Simulation summary

formula & space group & system & theory & remark & result & experiment \\
\hline
CI$_2$OS & P2$_1$/c & - & rVV10 & - & mean electron mass 0.70 electron masses & - \\
BaFe$_2$(P$_2$O$_7$)$_2$ & P-1 & - & r²SCAN+U & - & isochoric specific heat at 298 K 0.567 J/(g K) & - \\
CeEuB8 & Cmmm & - & r2SCAN & - & states at the Fermi level per eV per atom of its element (Ce 5d) 0.19; states at the Fermi level per eV per atom of its element (Ce 4f) 1.47; states at the Fermi level per eV per atom of its element (Eu 5d) 0.21; states at the Fermi level per eV per atom of its element (Eu 4f) 0.57; states at the Fermi level per eV per atom of its element (B 2p) 0.068 & - \\
C$_2$H$_6$ClCuSe & P2$_1$/c & - & HSE06 & - & computed band gap 4.10 eV & - \\
wurtzite BP & P63mc & - & HSE06 with spin–orbit coupling & - & undoped Seebeck coefficient (a, 900 K) -79 μV/K; undoped Seebeck coefficient (c, 900 K) -398 μV/K & - \\
RbCuFe$_2$Cl$_8$ & C2/m & - & r²SCAN+U+rVV10 & - & mean electron mass 6.40 electron masses & - \\
Y$_4$Ag$_3$In & R-3m & - & r2SCAN & - & states at the Fermi level per eV per atom of its element (Y 4d) 0.94; states at the Fermi level per eV per atom of its element (Ag 4d) 0.068; states at the Fermi level per eV per atom of its element (In 5s) 0.021; states at the Fermi level per eV per atom of its element (In 5p) 0.53 & - \\
rutile SnO$_2$ & P4$_2$/mnm & Hf hopping between interstitial positions, 4+ charge state & HSE06 & - & migration barrier (along [0 0 1]) 1.25 eV & - \\
film of LaCu$_2$(10-10) on hafnium nitride (100) & - & - & r²SCAN+rVV10 & - & work of separation 2.33 J/m²; shortest distance across 2.01 Å; contact potential 1.86 eV & - \\
C$_5$H$_4$Cl$_2$OS$_2$ & C2/c & - & HSE06+D3(BJ) & - & volume 14.3 Å³ per atom & - \\
FrAgH2 & Fd-3m & - & r2SCAN & - & energy above hull 11 meV/atom; density 6.76 g/cm³; formation energy with spin-orbit coupling -0.085 eV/atom & - \\
BaCa$_2$Mg$_9$ & R-3m & - & r2SCAN & - & reflectance (450 nm) 68 %; reflectance (550 nm) 70 %; reflectance (633 nm) 73 %; reflectance (650 nm) 73 % & - \\
YIrSi & Pnma & - & r2SCAN & - & mean interband ε2 from 800 to 2500 nm 22 & - \\
RuCo$_4$Cu$_9$ & P-6m2 & point defect $\mathrm{Au_{Cu}}$ (site 3 of 5), 11.1% Au & PBEsol & - & density of states within about 0.4 eV of the Fermi level 0.882 states/eV per atom; spin polarisation near the Fermi level -46.70 %; net spin moment of the cell 6.085 μB; largest spin moment on one atom 1.653 μB & - \\
CeNi$_2$Al$_3$ & P6/mmm & point defect $\mathrm{K_{Ce}}$, 1 in 6 & r²SCAN+rVV10+SOC & doubtful: it includes the strain energy of another functional's geometry & substitution energy 3.80 eV & - \\
UO$_2$Cl$_2$ & Pnma & point defect $\mathrm{H_{i}}$, in equilibrium with the phases into which the crystal would decompose & r²SCAN with HSE06 band edges & - & formation energy with Fermi level at valence band top (charge +1) -1.46 eV; formation energy with Fermi level at valence band top (charge 0) 0.17 eV & - \\
Pd$_2$PtAg$_5$ & Immm & - & r2SCAN & - & states at the Fermi level 0.36 per eV per atom & - \\
MgZrBr$_3$ & C2/m & - & r2SCAN & - & net moment 0.00 μB per atom & - \\
CaIr$_6$Al$_{12}$ & R-3m & - & r2SCAN & - & shear modulus 54.2 GPa; Young's modulus 142 GPa; Poisson ratio 0.31; density 7.88 g/cm³; hydrostatic bulk modulus 127 GPa; universal anisotropy index 0.56 & - \\
double perovskite barium manganese tungstate & Fm3̄m, cubic & 300 K & r²SCAN+U & - & median free path (heat carriers) 12 nm; median speed (heat carriers) 2.5 km/s; median lifetime (heat carriers) 5.9 ps & - \\
Ti2TaMo & Immm & - & r2SCAN & - & mean Bader basin volume (Ti) 12.1 Å³; mean Bader basin volume (Ta) 21.0 Å³; mean Bader basin volume (Mo) 21.8 Å³ & - \\
NiO₆ReSr & C2 & - & r²SCAN+U & - & site moments (Ni) 0.97 μB & - \\
Ca$_8$Rh$_2$Au$_3$ & Cmmm & - & r2SCAN & - & plasma frequency 2.73 eV; rms Fermi velocity 4.65 ×10⁵ m/s; resistivity times mean free path 31.4 ×10⁻¹⁶ Ω m²; lowest plasma frequency 2.34 eV; highest plasma frequency 2.96 eV; resistivity times mean free path along best axis 25.9 ×10⁻¹⁶ Ω m² & - \\
diamond (C) & - & $\mathrm{S_{C}}$-$\mathrm{N_{C}}$ associate & r2SCAN & - & binding energy (positive if they attract) (N_C(+1) + S_C(+1) → N_C–S_C(+2)) 0.30 eV; binding energy (positive if they attract) (N_C(0) + S_C(+1) → N_C–S_C(+1)) 2.87 eV & - \\
Na$_2$BaSr$_2$Sn$_2$ & R-3m & - & HSE06 & - & computed least direct gap 0.94 eV; computed band gap with spin-orbit coupling 0.50 eV; computed least direct gap with spin-orbit coupling 0.88 eV & - \\
GaAl$_2$P$_2$As & Imm2 & - & mBEEF & - & computed smallest direct gap 2.117 eV & - \\
TiPoO$_4$ & I4$_1$/a & - & r²SCANh & - & computed least direct gap 3.89 eV; density 7.40 g/cm³ & - \\
Au$_2$SbF$_8$ & C2/m & - & r²SCAN+rVV10 & - & elastic constant (C11) 44.9 GPa; elastic constant (C12) 13.0 GPa; elastic constant (C13) 33.4 GPa; elastic constant (C22) 119 GPa; elastic constant (C23) 20.7 GPa; elastic constant (C33) 50.7 GPa & - \\
Pt$_5$Ag$_3$ & C2/m & - & r2SCAN & - & interband ε2 (0.5 eV) 132; interband ε2 (0.75 eV) 75; interband ε2 (1 eV) 50; interband ε2 (1.25 eV) 36; interband ε2 (1.5 eV) 26; interband ε2 (2 eV) 17 & - \\
Nb$_3$S$_2$ & I4/mmm & - & r2SCAN & - & phonon energy below which half of the resistivity at 77 K lies 18 meV & - \\
Ba$_3$In$_2$O$_6$ & I4/mmm & - & r2SCAN & - & volume at 300 K 17.64 Å³/atom; density at 300 K 6.31 g/cm³; static bulk modulus 100 GPa & volume = 17.29 Å³/atom (diffraction) \\
ZnHfN & I4/mmm & - & r2SCAN & - & computed band gap 0.00 eV & - \\